DFT results

According to PBEsol+U+D3(BJ), trigonal ULi<sub>4</sub>Cs<sub>2</sub>O<sub>6</sub> in P-3m1 has a hole conductivity effective mass (directional harmonic mean) of 1.337 m₀.

At the GGA-PBEsol level, tetragonal SnCoRh<sub>2</sub> in I4/mmm shows a DOS within ~0.2 eV of E<sub>F</sub> of 1.020 states/eV per atom, a mean Fermi velocity ⟨v<sub>F</sub>⟩ of 2.626 10⁵ m/s, a spin polarization ratio near the Fermi energy of -51.09 %, a maximum spin magnetic moment on a single atom of 1.703 μ_B, a MCA energy (positive for easy-axis anisotropy) of -0.135 meV/atom and a MAE density (easy axis if positive) of -1.514 MJ/m³.

At the r2SCAN+SOC level, tetragonal Ga<sub>2</sub>CoNb in P4/mmm shows a μ<sub>orb</sub> of Co (spins ∥ c) of 0.027 μ_B and a m<sub>L</sub>(Co) with spins along the a direction of 0.027 μ_B.

At the r2SCAN+U level, monoclinic AlMnF<sub>7</sub> in C2 shows an E<sub>f</sub> of -3.1 eV atom⁻¹.

At the r²SCAN level, Mg2Ni2Al3 in C2/m shows a 3d-projected local density of states at the Fermi level per eV per nickel atom of 0.25 and a 3p-projected local density of states at the Fermi level per eV per aluminum atom of 0.29.

According to HSE, AgCoInF6 in P-31c has a calculated minimum direct band gap of 3.46 eV.

According to HSE, LiPr2OsO6 in P21/c (remark: 4f levels left out) has a calculated minimum direct band gap of 2.41 eV.

At the r²SCAN level, trigonal Ag<sub>2</sub>GeTeO<sub>6</sub> in P-31c (at T = 300 K) shows a median mean free path of heat-carrying phonons of 3.4 nm, a median group velocity of heat-carrying phonons of 2.4 km/s and a median τ of heat-carrying phonons of 1.5 ps.

According to GGA-PBEsol, orthorhombic BaSI in Immm has an E<sub>f</sub> of -1.7 eV atom⁻¹.

At the r2SCAN+rVV10 level, MgGeF6·6H2O in P21/c shows a size of the Ge NMR quadrupolar coupling C<sub>Q</sub> of 1.50 MHz and a frequency of the uppermost Ge NQR line of 0.229 MHz.

At the r²SCAN level, CdZnS2 in P3m1 shows a mean Bader basin volume V<sub>Bader</sub> of Cd of 19.7 Å^3, a mean Bader basin volume V<sub>Bader</sub> of Zn of 13.9 Å^3 and a mean Bader basin volume V<sub>Bader</sub> of S of 27.9 Å^3.

According to r2SCAN+U, Zn2CoWO6 in R3 has a W–O nearest-neighbor distance of 1.86 Å, a Zn–O nearest-neighbor distance of 1.91 Å and a Co–O nearest-neighbor distance of 2.05 Å.

At the G0W0 from r2SCAN level, rock-salt NaBr in Fm-3m (on the r2SCAN+rVV10 structure) shows a calculated band gap of 7.3 eV. As measured, it has a band gap of 7.1 eV.

At the MN12-SX level, orthorhombic AgRbCsSb in Ama2 shows a calculated band gap of 1.3 eV.

According to r²SCAN, cubic LaAlO3 in Pm-3m has a mean Bader basin volume V<sub>Bader</sub> of La of 16.6 Å^3, a mean Bader basin volume V<sub>Bader</sub> of Al of 3.0 Å^3 and a mean Bader basin volume V<sub>Bader</sub> of O of 11.6 Å^3.

According to r2SCAN+rVV10, a-Si<sub>64</sub>N<sub>22</sub>H<sub>14</sub> (density 2.447 g/cm³) (remark: a learned potential made the glass) has a Young's modulus of elasticity of 128.234 GPa, a mean coordination of 3.744, a mean bond length of 2.095 Å, a formation energy E<sub>f</sub> of -0.230 eV atom⁻¹ and a pressure (−Tr(σ)/3) of 1.609 GPa.

At the r²SCAN level, orthorhombic lithium zinc germanate (Li<sub>2</sub>ZnGeO<sub>4</sub>) in Pmn2<sub>1</sub> (at T = 600 K) shows a phonon thermal conductivity along the a axis of 10 W/(m K), a phonon thermal conductivity along b of 4.9 W/(m K) and a κ<sub>lat</sub> (c axis) of 7.6 W/(m K).

At the r²SCAN level, the (100) face of monoclinic Fe<sub>2</sub>Er<sub>2</sub>Si<sub>2</sub>C in C2/m (Si termination above Fe) shows a work function of 4.5 eV.

At the GGA-PBEsol level, Rh4Cu in I4/mmm shows an E<sub>f</sub> of 0.0 eV atom⁻¹.

At the r2SCAN+rVV10 level, I4/mcm V5Si3(100) on Fm-3m CaO(100) (remark: this method failed a lab check: work of separation) shows a work of separation W<sub>sep</sub> of 2.54 J/m².

At the r2SCAN+rVV10 level, cubic Cu<sub>3</sub>TaS<sub>4</sub>(110) with a cubic InAs(110) overlayer shows a work of separation W<sub>sep</sub> of 0.72 J/m², a closest atomic contact across the interface of 2.29 Å and a dipole potential step across the interface of -0.83 eV.

At the HSE level, lithium incorporated on the strontium sublattice (Li<sub>Sr</sub>) in trigonal Zn<sub>2</sub>SrSb<sub>2</sub> in P-3m1 shows a (0/-) CTL above the VBM of 0.01 eV and a (0/-) CTL below the CBM of 0.36 eV.

At the r²SCAN level, orthorhombic OsNdO<sub>4</sub> in Pna2<sub>1</sub> shows a T<sub>C</sub> (4f magnetic moments excluded) of 299 K, a magnetic ordering temperature in the mean-field approximation with 4f moments omitted of 744 K, a Weiss temperature neglecting the 4f magnetic moments of -702 K and a magnon band width of 174 meV.

At the r2SCAN+rVV10 level, rhombohedral KSmS<sub>2</sub>(10-14) with an orthorhombic MoO<sub>3</sub>(100) overlayer shows a work of separation W<sub>sep</sub> of 0.439 J/m², a closest atomic contact across the interface of 2.50 Å and a dipole potential step across the interface of 1.64 eV.